Experimentally, unstrained Cu3N (Pm-3m) has a volume of 13.87 Å³/atom (diffraction). cubic Cu3N (+0.8% (110) biaxial strain) was studied in DFT-LDA, where its volume equals 13.1 Å³/atom. When C (P63/mmc) is measured, the volume is 8.82 Å³/atom (diffraction). graphite (C) (space group P63/mmc) was studied in r²SCAN0, where its volume equals 9.2 Å³/atom.